Computed values

Within r2SCAN+rVV10, beta-NaFeO2-type lithium indium sulfide is found to have a magnetic moment of 0.00 μ_B/atom. HgSe (mercuric selenide) in I41/acd was studied in r2SCAN+rVV10, where its magnetic moment equals 0.00 μ_B/atom. Within HSE06+D3, PbMg2I6 in P-31m is found to have an E_f of -0.98 eV per atom. Within r2SCAN, of the electrons alone, at long wavelengths, Mg2ZnP2 in P3m1 is found to have a refractive index (RI) of 3.048 and an optical birefringence of 0.075. Within r2SCAN+rVV10, Cs2TaTlPo4 in I-42m is found to have a B0 of 15 GPa. LaCoAsO in P4/nmm was studied in r²SCAN, where its ρ_calc equals 6.94 g/cm^3, its energy relative to the most stable decomposition products equals -48 meV atom⁻¹, its cohesion energy equals 5.57 eV per atom and its Fermi-level density of states equals 0.25 per eV per atom. Nb3Os in Pm-3n (keeping the Mo3Os lattice) was studied in GGA-PBEsol, where its average nearest-neighbor distance ⟨dNN⟩ equals 2.544 Å and its average distance from the Nb site to its 14 nearest neighbors equals 2.872 Å. Ti4Nb2Ga2C5 in P-3m1 was studied in r²SCAN, where its E_f equals -0.79 eV per atom. Within r²SCAN, cotunnite-type calcium dihydride is found to have an E_f of -0.67 eV per atom. Measurements on it find a formation enthalpy of -46.6 kcal/mol (orthorhombic). Tl4SrI6 in P4/mnc was studied in r2SCAN+rVV10, where its magnetic moment equals 0.00 μ_B/atom. Cs4AgH3 in Pm-3m was studied in r²SCAN, where its ρ_calc equals 3.32 g/cm^3, its energy relative to the most stable decomposition products equals 113 meV atom⁻¹ and its cohesion energy equals 1.66 eV per atom. Within GGA-PBE, TcMnAl2 in Fm-3m is found to have a ρ_calc of 6.19 g/cm^3, an energy relative to the most stable decomposition products of 70 meV atom⁻¹, a cohesion energy of 4.71 eV per atom and a Fermi-level density of states of 0.52 per eV per atom. Within r2SCAN+U, Rb3VCl6 in R-3m is found to have a theoretical Eg^dir of 1.71 eV. Ge3Si in P-4m2 (biaxially strained by +1.5% in the (001) plane) was studied in vdW-DF-cx (remark: doubtful: the gap is so narrow that the bands may be crossed or inverted), where its theoretical direct band gap equals 0.282 eV. Within HSEsol, Pb3ZrTi2O9 in Cmm2 is found to have a theoretical direct band gap of 4.259 eV. Al2PSb in P-4m2 was studied in PBEsol on HSE06 bands with spin–orbit coupling, where its directionally averaged electron mobility at 300 K equals 672.1 cm²/Vs, its electron mobility perpendicular to the c axis at 300 K equals 600.0 cm²/Vs, its c-axis electron mobility μn (300 K) equals 816.3 cm²/Vs, its longitudinal electron mobility (parallel to stress, 300 K) equals 600.0 cm²/Vs, its average electron mobility perpendicular to the stress at 300 K equals 708.2 cm²/Vs and its Tr(μh)/3 at T = 300 K equals 650.1 cm²/Vs. Ca2CoFeO6 in P21/c was studied in r2SCAN+U, where its ρ_calc equals 4.54 g/cm^3 and its Fermi-level density of states equals 0.019 per eV per atom. Within GGA-PBEsol, CaGe2 (calcium digermanide) in P-3m1 (remark: doubtful: differences from other cells or methods may come from unequal k-meshes, smearings or other settings) is found to have a directionally averaged linear coefficient of thermal expansion (CTE) at 300 K of 14.98 ppm/°C, a linear thermal expansion coefficient perpendicular to the c axis at 300 K of 10.37 ppm/°C, a linear expansion coefficient α∥c at 300 K of 24.21 ppm/°C and a mean Gruneisen parameter ⟨γ⟩ (300 K) of 1.339. K2Al2Sb2O7 in P-3m1 was studied in r²SCAN, where its atomic volume equals 17.1 Å3/atom. Measurements on it find a volume of 17.00 Å³/atom (293 K, diffraction). Within r2SCAN+rVV10, Tl4SnSe3 in I4/mcm is found to have an E_f of -0.41 eV per atom. AlTeBr in Pnma was studied in r2SCAN+D4, where its magnetic moment equals 0.00 μ_B/atom. GaAlN2 in R3m (at 3 GPa) was studied in GGA-PBEsol, where its reciprocal of the direction-averaged inverse hole effective mass equals 0.518 m_0. Cs3InGe3Cl12 in R3m was studied in r2SCAN+rVV10, where its hydrostatic charge constant (dh) equals 44.9 pC/N, its minimum principal piezoelectric strain coefficient for a field along the polar axis equals 13.0 pC/N, its maximum shear-mode piezoelectric charge coefficient equals 43.9 pC/N and its maximum thickness-shear electromechanical coupling coefficient k² equals 18.3 %. Within r²SCAN, GdB3O6 in C2/c is found to have an E_f of -2.94 eV per atom.